DFT results

| compound | symmetry | case | functional | remark | volume per atom [Å³ per atom] | expt. |
|---|---|---|---|---|---|---|
| stannite-type SnCdCu₂Te₄ | - | - | r²SCAN+rVV10 | - | 29.7 | - |
| Ta2NbRuPt2 | Pmma | - | r2SCAN meta-GGA | - | 16.2 | - |
| PdFeNb₆ | Pm3̄ | - | PET-OMat-S (machine-learned potential) | - | 17.1 | - |
| SnPbSe₂ | P4/nmm | - | PET-MAD-S 1.6 (machine-learned potential) | - | 28.7 | - |
| ordered PbGe₀.₅Sn₀.₅ | Pmm2 | at 4.5 GPa | HSEsol | - | 31.0 | - |
| Ir₃Co₅ | Cmmm | - | r2SCAN meta-GGA | - | 12.5 | - |
| CrSrBaO₄ | P2₁/m | - | r²SCAN+U | - | 16.9 | - |
| Sc₂STe₂ | R3̄m | - | vdW-DF2 | - | 29.3 | - |
| Pb₂PdLaSi | I4mm | - | HSE06 hybrid DFT | - | 24.5 | - |
| Hg(BF4)Cl | C2/m | - | r²SCAN+rVV10 | - | 16.0 | - |
| IrLaSi | P2₁/c | - | r2SCAN meta-GGA | - | 21.8 | IrLaSi (P213): volume = 21.47 Å³/atom (diffraction) |
| ordered CaCu₂Te₁.₅Se₀.₅ | Cm | - | DFT-LDA | - | 21.5 | - |
| InZr₄O₂S | P6̄m2 | - | DFT (PBEsol) | - | 15.5 | - |
| CaMgLa4S6 | P2/m | - | MS-PBEl | - | 24.1 | - |
| ordered Ga₀.₈Al₀.₂P₀.₂As₀.₈ | R3m | - | DFT (PBEsol) | - | 22.2 | - |
| PbCdF₆ | R3̄ | at 6 GPa | mBEEF | - | 13.9 | - |
| Al₅InP₂As₄ | P3m1 | at 1.5 GPa | PET-OMAD-S (machine-learned potential) | - | 22.4 | - |
| RuSi | P21/c | - | optB88-vdW | - | 13.5 | - |
| Ti₃LiN₄ | Cmmm | - | r2SCAN meta-GGA | - | 9.3 | - |
| Np₂CmO₆ | P3̄m1 | - | r2SCAN meta-GGA | - | 13.3 | - |
| Mg₂Ge₃O₈ | C2/m | - | r2SCAN meta-GGA | - | 10.3 | - |
| antiperovskite SnCa₃O | - | -0.75% uniaxial strain along [111] | r2SCAN meta-GGA | - | 22.4 | unstrained SnCa3O (Pm-3m): volume = 22.59 Å³/atom (diffraction) |
| Sr₂Cr₀.₅Al₀.₅TaO₆ | Fm3̄m | configurationally random alloy | r²SCAN+U | The cell didn't keep the structure that is given, since the atoms of one kind of site moved 0.14 Å together, so its values are those of a distorted form | 12.0 | - |
| C₂H₅N₃O₃ | Cc | at 2 GPa | PET-OMAD-S+D3(BJ) (machine-learned potential) | - | 7.3 | C2H5N3O3 (Cc) at ambient pressure: volume = 8.42 Å³/atom (77 K, diffraction) |
| Gd2AgZn | P4/mmm | -2% biaxial strain in the (001) plane | r2SCAN meta-GGA | - | 23.3 | - |
| Y2NiSi | Amm2 | - | r2SCAN meta-GGA | - | 21.4 | - |
| TlLi₂SbBr₆ | R3̄ | - | r²SCAN+rVV10 | - | 31.9 | - |
| SiC | I212121 | +1% biaxial strain in the (001) plane | r2SCAN meta-GGA | - | 11.1 | unstrained SiC (R3m): volume = 10.33 Å³/atom (diffraction) |
| dicalcium silicate (Ca₂SiO₄) | Pbam | - | SevenNet-0 (machine-learned potential) | - | 11.3 | Ca2SiO4 (P21/c): volume = 12.32 Å³/atom (diffraction) |
| NiTi2S4 | Fd-3m | - | r2SCAN meta-GGA | - | 17.1 | - |
| HfPbS₃ | Pnma | - | r2SCAN meta-GGA | - | 24.3 | volume = 23.40 Å³/atom (diffraction) |
| Pb₂CsF₅ | I4/mmm | - | DFT-LDA | - | 17.6 | - |